Calculated properties

Task: estimate the PBEsol result for VPt₂Ag (space group P4/mmm).
Answer: lowest optical phonon at the zone centre (negative if imaginary) 85.64 cm⁻¹

Q: What does HSEsol give for Ba₂SmInSe₅ (space group Cmc2₁)?
A: The volume is 29 Å³/atom.
In experiments on it, the volume is 29.67 Å³/atom (153 K, diffraction).